Zn2BeCdS4 (P3m1), [1-100]–[0001] shear strain: +4.5% by DFT-PBEsol => static dielectric constant 9
rutile HfO2 by DFT-HSE06 => calculated E_g (direct) 5.63 eV; vs measured: HfO2 (monoclinic, P21/c): smallest direct gap 5.61 eV (powder, 300 K, diffuse reflectance)
ScK2P2S7 (P-1) by r²SCAN+rVV10 => V_zz(Sc) -1.76 ×10²¹ V/m², quadrupole asymmetry parameter for scandium 0.74, absolute value of the nuclear quadrupole coupling constant of scandium 9.38 MHz, Sc NQR frequency ν_NQR (highest line) 1.89 MHz
amorphous Al47Si29Ta19Ti5 oxide by a learned potential => specific mass 3.649 g/cc, atom density 71.934 atoms/nm³, average cation coordination 4.462